- gold monoiodide (P42/ncm): revPBE+D3 formation enthalpy 0.10 eV/atom; vs observed: formation enthalpy = 0 eV/atom (powder, 298.15 K, evaluated thermochemical table)
- Ag2GeTeSe2 (Cmc21): r2SCAN formation enthalpy -0.18 eV/atom
- Li2CoP2O7 (C2/c): r2SCAN+U formation enthalpy -2.38 eV/atom
- ZrPt4Se8Te2 (P3m1): LDA (remark: doubtful: it includes the strain energy of another functional's geometry) formation enthalpy -0.49 eV/atom
- ordered Cd0.5Zn0.5I2 (P-3m1): r2SCAN+rVV10 formation enthalpy -0.60 eV/atom
- Y4MnIn (C2/m): r2SCAN formation enthalpy -0.21 eV/atom
- SrSn3O4 (P-62c): r2SCAN formation enthalpy -1.83 eV/atom
- Ba2RhIrGe2 (P-4m2): r2SCAN+rVV10 formation enthalpy -0.72 eV/atom
- Y2CoRhC (P4/mmm): r2SCAN formation enthalpy -0.47 eV/atom
- SrCaPdAu (F-43m): r2SCAN formation enthalpy -0.68 eV/atom
- SrCuCrF6 (P-1): r2SCAN+U formation enthalpy -3.04 eV/atom
- Ir2ZnGe (Fm-3m): PBEsol formation enthalpy -0.20 eV/atom
- GaSb3STe5 (R3m): HSE06 (remark: doubtful: it includes the strain energy of another functional's geometry) formation enthalpy -0.13 eV/atom
- CaNb3O6 (Immm): r2SCAN formation enthalpy -2.89 eV/atom
- B2 MgAg: optB86b-vdW formation enthalpy -0.24 eV/atom; vs observed: formation enthalpy = -36.9 kJ/mol, or -0.191 eV per atom (at 273 K, by solution calorimetry)
- SrBeI4 (P21/m): r2SCAN+rVV10 formation enthalpy -1.29 eV/atom
- Fe3CoAs8 (P2/m): r2SCAN formation enthalpy -0.17 eV/atom
- ordered W0.5Mo0.5 (Imma): r2SCAN formation enthalpy 0.00 eV/atom
- La3Nb2Ge2 (I4/mmm): r2SCAN formation enthalpy -0.54 eV/atom
- HoAu3 (Pmmn): r2SCAN+D4 formation enthalpy -0.79 eV/atom
- Mo3C2 (P-3m1): r2SCAN formation enthalpy 0.00 eV/atom; vs observed: Mo3C2 (phase not stated): formation enthalpy = -64 kJ/mol
- Al2Ga2N2PAs (Amm2), Amm2 order with 50% unlike pairs: TPSS (remark: doubtful: it includes the strain energy of another functional's geometry) formation enthalpy -0.43 eV/atom
- Ti2Co3Al (R-3m): PET-OMat-S (machine-learned potential) formation enthalpy -0.42 eV/atom
- Sc5RhPt4 (P4/mmm): TM (remark: doubtful: it includes the strain energy of another functional's geometry) formation enthalpy -1.08 eV/atom
- Rb3PrNd2S6 (C2/m): r2SCAN+rVV10 formation enthalpy -2.13 eV/atom
- ordered Mg0.75Hg0.25S (P-43m): LDA formation enthalpy -1.21 eV/atom
- Cu2HgGeTeSSe2 (P1): PBEsol formation enthalpy -0.21 eV/atom
- beta-aluminium titanate: LDA (remark: doubtful: it includes the strain energy of another functional's geometry) formation enthalpy -3.39 eV/atom; vs observed: formation enthalpy = -2625.5 kJ/mol (298 K)
- ZrO2 (Pa-3): r2SCAN formation enthalpy -3.59 eV/atom; vs observed: ZrO2 (baddeleyite, P21/c): formation enthalpy = -1097.5 kJ/mol (298.15 K)
- LuCN2F (Cmcm): LDA formation enthalpy -1.83 eV/atom
- Ta5MoSi2 (P-4m2): r2SCAN+SOC formation enthalpy -0.34 eV/atom
- Nb3Mo7 (C2/m): r2SCAN formation enthalpy -0.10 eV/atom